Measured properties

Experiments find that ThGeO4 (scheelite, I41/a, Z = 4) has a cell volume V of 305 Å³. Experiments find that BaSO4 (Pnma, Z = 4, 293 K, diffraction) has a cell volume V of 346.6 Å³. Experiments find that C5H3N4 (P21/c, 48 atoms per cell, 150 K, diffraction) has a cell volume V of 494.1 Å³. Experiments find that CoSn (B35, P6/mmm, 6 atoms per cell) has a cell volume V of 102.7 Å³. Experiments find that USi3 (Pm-3m, 4 atoms per cell, X-ray diffraction) has a cell volume V of 65.68 Å³. Experiment gives LuB2 (P6/mmm, 3 atoms per cell, diffraction) a cell volume V of 33.78 Å³. Experiments find that U2N2As (Ce2O2S type, P-3m1, Z = 1, neutron diffraction) has a cell volume V of 85.61 Å³. Experiments find that GdN (Fm-3m, 8 atoms per cell) has a cell volume V of 123.5 Å³. Experiment gives Nb5Pd4P4 (I4/m, Z = 2, X-ray diffraction) a cell volume V of 386.3 Å³. Experiment gives LiYbF4 (I41/a, Z = 4, diffraction) a cell volume V of 279 Å³. Experiment gives USnTe (tetragonal, P4/nmm, Z = 2) a cell volume V of 165.7 Å³. Experiments find that GdN (rocksalt, Fm-3m, Z = 4) has a cell volume V of 123.5 Å³.